What is the ionization energy of vanadium? It is 651 kJ/mol.

Chromium's ionization energy is 653 kJ/mol.

In the gas phase, manganese has an ionization energy of 717 kJ/mol as a free atom.

Tables give the ionization energy of iron as 762 kJ/mol.

Cobalt's ionization energy is 760 kJ/mol.

Nickel has an ionization energy of 737 kJ/mol.